First-principles data

CaTaN2 (space group P63/mmc) | r2SCAN, from the optical spectrum | plasma energy of the free electrons: 3.43 eV
orthorhombic Na4CoO4 (space group Cmcm, no. 63) | r2SCAN | largest atomic moment: 2.99 μB | magnetisation: 0.00 T | lead of parallel spins over the best other order: -19 meV per magnetic atom
cubic YIr (space group Pm-3m, no. 221), in the LuIr lattice | SevenNet-0 (machine-learned potential) | shear modulus (Hill average): 37.75 GPa | Young's modulus (Hill average): 105.8 GPa | elastic constant C11: 207.0 GPa | elastic constant C12: 164.2 GPa | elastic constant C44: 55.20 GPa | Poisson's ratio (Hill average): 0.401
Pb2HgCrO6 (space group P-1), no spin | r2SCAN | density: 7.35 g/cm³ | cohesive energy: 4.09 eV/atom
tetragonal SrCrO3 (space group P4/mmm, no. 123) | r2SCAN+rVV10 | largest atomic moment: 1.54 μB | magnetisation: 0.00 T | lead of parallel spins over the best other order: -85 meV per magnetic atom [expt.: SrCrO3 (tetragonal perovskite, P4/mmm): ordered moment 0.8 μB (for Cr, minority tetragonal phase)]
elpasolite Cs2KInF6 | r2SCAN | density: 4.47 g/cm³ | energy above competing phases: -39 meV/atom | cohesive energy: 4.00 eV/atom
Ni5Ga3 (space group Cmmm) | PBE | magnetic moment: 0.00 μB/atom
orthorhombic AlSbO4 (space group Cmmm, no. 65) | HSE06 | calculated least direct gap: 3.47 eV
cubic Mg2PtCd (space group Fm-3m, no. 225) | PBEsol | magnetic moment: 0.00 μB/atom
vacancy-ordered double perovskite Cs2PdBr6 (space group Fm-3m, no. 225) | r2SCAN+rVV10 | volume: 32.7 Å³/atom
orthorhombic KLiSnTe2 (space group Pnma, no. 62) | r2SCAN+rVV10 | formation energy: -0.83 eV/atom
cubic Cs2PbCdF6 (space group Fm-3m, no. 225) | PBE0 | calculated band gap: 5.93 eV
tetragonal GdFePO (space group P4/nmm, no. 129) | r2SCAN | bulk modulus: 90 GPa
tetragonal AcAgTe2 (space group P-421m, no. 113) | r2SCAN+rVV10 | formation energy: -1.14 eV/atom
tetragonal ZrSnS4 (space group I-4, no. 82) | PBE (remark: doubtful: it relaxed to a cell whose proportions differ from the given one's by over 8%) | calculated band gap: 1.40 eV
Cu2WS4, nanosheet, +4% in-plane uniaxial strain perpendicular to the shortest lattice vector, other dimensions fixed | PET-OMat-S (machine-learned potential) (remark: without LO-TO splitting) | highest zone-center phonon: 441 cm-1
hexagonal TaWC2 (space group P63/mmc, no. 194) | r2SCAN | density: 14.82 g/cm³ | energy above competing phases: 77 meV/atom | cohesive energy: 8.14 eV/atom | states at Fermi level: 0.17 per eV per atom
rhombohedral TlInTeS (space group R3m, no. 160) | r2SCAN | magnetic moment: 0.00 μB/atom
rhombohedral Rh2Ir7C (space group R3m, no. 160) | time-dependent r2SCAN | main peak of electron energy loss by TDDFT: 33.7 eV
CsFeO2 (space group Fd-3m) | r2SCAN+U+rVV10 | largest atomic moment: 3.63 μB | magnetisation: 0.00 T | lead of parallel spins over the best other order: -411 meV per magnetic atom [expt.: CsFeO2 (Pbca): ordered moment 3.9 μB (for Fe, neutron powder diffraction)]
rhombohedral AuScO2 (space group R-3m, no. 166) | HSE06 | volume: 13.8 Å³/atom
trigonal AuCuIn2 (space group P-3m1, no. 164) | r2SCAN | bulk modulus: 85 GPa
orthorhombic Cu2ZnGa (space group Pnma, no. 62) | a learned potential, Reuss's bound at 300 K, on a structure that the potential relaxed and DFT didn't | Reuss bulk modulus at 300 K by a learned potential: 107.7 GPa
monoclinic CsCrWCl6 (space group C2, no. 5) | r2SCAN+U | formation energy: -1.44 eV/atom
rhombohedral La4P3 (space group R-3m, no. 166) | r2SCAN+rVV10 | volume: 30.8 Å³/atom
monoclinic NaCuFeF6 (space group Pc, no. 7) | r2SCAN+U | density: 3.91 g/cm³ | energy above competing phases: 22 meV/atom
Tl3MoO4(HSeO3)·2H2O (space group P1) | r2SCAN+rVV10 | energy above competing phases: 23 meV/atom
CrB-type NbB (space group Cmcm) | PBEsol | density of states within about 0.2 eV of the Fermi level: 0.236 states/eV per atom | mean Fermi velocity: 5.930 10⁵ m/s | Drude plasma energy (mean over directions): 4.842 eV | resistivity times mean free path, ρλ (mean over directions): 14.25 10⁻¹⁶ Ω m²
MnP-type CoP | r2SCAN | density: 6.60 g/cm³ | energy above competing phases: -18 meV/atom | cohesive energy: 4.56 eV/atom | states at Fermi level: 0.31 per eV per atom [expt.: density 6.24 g/cm³ (MnP type)]
tetradymite Bi2Te2S | r2SCAN+rVV10 | density: 7.33 g/cm³ | energy above competing phases: -11 meV/atom | cohesive energy: 2.98 eV/atom [expt.: density 7.55 g/cm³ (tetradymite)]
hexagonal-diamond Ge (space group P63/mmc, no. 194), under biaxial strain of +2.4% in the (0001) plane | SevenNet-l3i5 (machine-learned potential) | lowest optical phonon at the zone centre (negative if imaginary): 66.93 cm⁻¹
CuAu-type In0.5Ga0.5As | PBEsol | shear modulus (Hill average): 32.38 GPa | Young's modulus (Hill average): 82.59 GPa | elastic constant C11: 109.2 GPa | elastic constant C12: 26.69 GPa | elastic constant C13: 46.68 GPa | elastic constant C33: 92.44 GPa